Calculated properties

## cubic Ti$_{2}$MnO$_{4}$
r2SCAN meta-GGA results
volume per atom: 11 Å^3/atom

## Ga$_{8}$Zn$_{2}$Mg [C2/m, No. 12]
r2SCAN meta-GGA results
color coordinate L*: 95
colour parameter a*: 0.00
b* coordinate in CIELAB colour space: 0.00
CIELAB chroma: 1

## BiI$_{3}$ [P$\bar{3}$1m, No. 162], Zr replacing Bi, atomic chemical potentials pinned by the products of host decomposition
r2SCAN+rVV10 with HSE06 band edges results
defect formation energy E^f for a mid-gap Fermi level: -0.03 eV

## Zr4CN2Cl2 [P-3m1]
r2SCAN+D4 results
ΔE$_{f}$: -1.8 eV per atom

## MoCs$_{2}$F$_{5}$ [P4/mmm, No. 123]
TM results
calculated maximum gap around the Fermi energy: 2.070 eV
calculated energy gap between occupied and unoccupied states: 2.070 eV

## Mo$_{2}$KSbO$_{8}$ [P$\bar{1}$, No. 2]
HSE06 hybrid DFT results
calculated energy band gap: 3.4 eV

## Ba$_{6}$O$_{5}$ [P4/mmm, No. 123], spin-orbit: if heavy
linear response in r2SCAN results
λ$_{ep}$: 0.43

## Ca2MgSi2O7 [P-421m], on the r2SCAN structure
RPA results
compression modulus: 96 GPa
lab value: bulk modulus 93.5 GPa (powder, synchrotron X-ray diffraction)